VMo2B4 (space group Immm) / r²SCAN / mean Bader basin volume V_Bader of V 8.2 Å3 / mean Bader basin volume V_Bader of Mo 12.5 Å3 / mean Bader basin volume V_Bader of B 7.9 Å3
C12H12N4O2S (space group P-1, #2) / r2SCAN+rVV10 / S-site Vzz 19.1 ×10²¹ V/m² / EFG asymmetry parameter η at the S site 0.80 / S quadrupolar coupling magnitude 32.1 MHz / highest NQR transition frequency for S 17.7 MHz
Pt6NbTi (space group P4/mmm, #123) / PET-MAD-S 1.6 (machine-learned potential) (remark: without LO-TO splitting) / highest-frequency Γ mode without LO–TO splitting 272 cm⁻¹
ZrAl4CN4 (space group R3m, #160) / r²SCAN / calculated smallest valence-to-conduction band separation at the same k-point 2.34 eV
NpYTl2Se4 (space group P2/m, #10) / r2SCAN+rVV10 / Tl 6s orbital occupancy per atom 1.9 / DOS-weighted average of E − E_VBM over occupied Tl 6s states -5.27 eV / Tl 6p orbital occupancy per atom 0.9 / Y 4d orbital occupancy per atom 1.8 / Np 6d orbital occupancy per atom 2.0 / Np 5f orbital occupancy per atom 4.2
Cr3Ti2ZrGe3 (space group Amm2, #38), (1 0 0) face / r²SCAN / γ_surf 2.0 J/m²
SnSSe (space group Ima2), Ima2 order with 57% unlike pairs / LDA / E_rel (reference: Ima2 ordering, 71% unlike pairs) -1.624 meV per atom
L12 CuAu3, +2.4% shear deformation between [110] and [001] / r²SCAN (remark: without LO-TO splitting) / highest-frequency Γ mode without LO–TO splitting 161 cm⁻¹
CuNbGe (space group P4/nmm, #129) / r²SCAN / B0 179 GPa
AlCdH5 (space group Immm, #71) / TM / V/N 10 A^3/atom
Zn4Ag2Zr3 (space group P-3m1, #164) / r²SCAN / reflectivity for light of wavelength 450 nm 52 % / reflectivity for light of wavelength 550 nm 52 % / reflectivity for light of wavelength 633 nm 54 % / reflectivity for light of wavelength 650 nm 54 %
lutetium orthoaluminate (LuAlO3) (space group Imma, #74) / r²SCAN / Lu-site Vzz -19.6 ×10²¹ V/m² / EFG asymmetry parameter η at the Lu site 0.57 / Lu quadrupolar coupling magnitude 1655 MHz / highest NQR transition frequency for Lu 343 MHz / Al-site Vzz 0.62 ×10²¹ V/m² / EFG asymmetry parameter η at the Al site 0.72
PO2 (space group Pmn21, #31) / r2SCAN+rVV10 / density 2.82 g/cm³ / cohesive energy Ec 5.03 eV atom⁻¹ [experiment: PO2 (phase not stated): density 2.54 g/cm³ (single crystal, 296 K)]
NiRh6Ir (space group C2/m) / r²SCAN / intraband plasma frequency 4.45 eV / root-mean-square Fermi velocity 2.98 ×10⁵ m/s / ρ·λ 8.16 ×10⁻¹⁶ Ω m² / minimum plasma energy ħω_p 4.34 eV / Drude plasma energy (maximum over directions) 4.62 eV / ρλ along the most favorable axis 7.83 ×10⁻¹⁶ Ω m²
Sn3Zn3Y2 (space group Pmmm, #47) / r²SCAN (remark: metallic, and in good metals electrons carry most of the heat) / ratio of bulk modulus to shear modulus 2.11 / longitudinal elastic wave velocity (vl) 3.97 km s⁻¹ / transverse elastic wave velocity vt 2.14 km s⁻¹ / vm 2.39 km s⁻¹ / θ_Debye 254 K / minimum lattice thermal conductivity 0.59 W m-1 K-1
elemental silver (Ag) (space group Fm-3m, #225) / r²SCAN / V/N 17 A^3/atom [experiment: volume 17.05 Å³/atom (293 K, diffraction)]
Fm-3m Rh2P(110) on Pmc21 AlGaN2(100) [wurtzite (11-20)] / r2SCAN+rVV10 (remark: this method failed a lab check: work of separation) / work of separation per unit area 2.03 J/m²
Ca2TiO4 (space group Pnma), interstitial Ca / HSE (remark: further charges may be stable) / E(1+/2+) - E_VBM 4.38 eV / E_CBM - E(1+/2+) 1.45 eV / E(0/1+) - E_VBM 5.56 eV / E_CBM - E(0/1+) 0.27 eV
Al3Rh2Hf3 (space group P-62m, #189) / r²SCAN / intraband plasma frequency 3.90 eV / root-mean-square Fermi velocity 5.19 ×10⁵ m/s / ρ·λ 18.1 ×10⁻¹⁶ Ω m² / minimum plasma energy ħω_p 2.88 eV / Drude plasma energy (maximum over directions) 5.39 eV / ρλ along the most favorable axis 10.4 ×10⁻¹⁶ Ω m²
ordered Mg0.25Cd0.5Zn0.25Se (space group I-4, #82) / r2SCAN+rVV10 and r2SCAN (remark: signs depend on the cell's orientation) / d14 coefficient -7.9 pC/N / d15 coefficient 0.6 pC/N / d31 coefficient 0.3 pC/N / d36 coefficient -7.3 pC/N
AlSiSe3 (space group P-31m, #162) / r2SCAN+rVV10 / B0 37 GPa
rhombohedral sodium yttrium sulfide (10-14)/cubic gallium phosphide (110) / r2SCAN+rVV10 / work of separation per unit area 0.662 J/m² / closest atomic contact across the interface 2.46 angstrom / interface dipole barrier -1.22 eV
V2HfN3 (space group C2/m, #12) / r²SCAN / E_form -1.5 eV atom⁻¹
CrGeNbO6 (space group P42nm) / r2SCAN+U / mean vibrational wavenumber of the Cr sublattice 311 cm⁻¹ / mean vibrational wavenumber of the Ge sublattice 267 cm⁻¹ / mean vibrational wavenumber of the Nb sublattice 242 cm⁻¹ / mean vibrational wavenumber of the O sublattice 482 cm⁻¹
melt-quenched amorphous Ti56Ta18Si14Zr12 / r²SCAN (remark: a learned potential made the glass; some cells are partly ordered) / density 7.01 g/cm³
InSc2P (space group C2/m, #12) / r2SCAN+D3(BJ) / V/N 22 A^3/atom
LaSF (space group P4/nmm) / r²SCAN / first-neighbor distance r(La–F) 2.58 angstrom / first-neighbor distance r(La–S) 2.94 angstrom
Zn17NbZr (space group R3m, #160) / r²SCAN / Zr-site Vzz 2.61 ×10²¹ V/m² / EFG asymmetry parameter η at the Zr site 0.00 / Zr quadrupolar coupling magnitude 11.1 MHz / highest NQR transition frequency for Zr 3.33 MHz / Nb-site Vzz 2.75 ×10²¹ V/m² / EFG asymmetry parameter η at the Nb site 0.00
AlNa2Si3ON5 (space group P31, #144) / HSE / calculated smallest valence-to-conduction band separation at the same k-point 5.37 eV
Rh2Ni (space group Pmmn) / GGA-PBEsol / longitudinal wave velocity of the polycrystalline aggregate 6.132 km s⁻¹ / isotropic aggregate VS 3.320 km s⁻¹ / Debye characteristic temperature from elastic data 474.1 K
ZnNd2BaS5 (space group I4/mcm, #140) / r²SCAN / Ba 5p orbital occupancy per atom 6.0 / DOS-weighted average of E − E_VBM over occupied Ba 5p states -12.43 eV / Nd 5d orbital occupancy per atom 1.8 / Zn 3d orbital occupancy per atom 10 / DOS-weighted average of E − E_VBM over occupied Zn 3d states -6.58 eV / S 3p orbital occupancy per atom 5.0
Ni2FePdO6 (space group R3), at 300 K / r2SCAN+U / 3rd-order/2nd-order force ratio in percent for thermal displacements with classical statistics 15 / % of heat-carrying phonon scattering from 4ph processes 2 / percentage of lattice thermal conductivity from wave-like tunnelling 2